Simulation summary

| Compound | Space group | Case | Theory | Volume [Å³/atom] | expt. |
|---|---|---|---|---|---|
| SnCdCu2SeS3 | Cm | - | r2SCAN+rVV10 | 21.7 | - |
| rutile HfO2 | - | biaxially strained by -1% in the (001) plane | TM | 12.3 | unstrained HfO2 (P21/c): volume = 11.53 Å³/atom (diffraction) |
| Ga2SeTe2 | Imm2 | uniaxially strained by +1.5% along [100] | HSE06 | 30.6 | - |
| BiPt2SbAs2 | P2_1 | - | r2SCAN | 21.1 | - |
| AlTi3 | Pmmn | - | r2SCAN | 16.7 | AlTi3 (P63/mmc): volume = 16.72 Å³/atom (300 K, diffraction) |
| Rb2KCu3P2 | R-3m | - | PBEsol | 24.3 | - |
| Mo2V2O7 | P-1 | - | r2SCAN | 10.5 | - |
| ReTe2 | P6_3/mmc | - | optB88-vdW | 27.8 | - |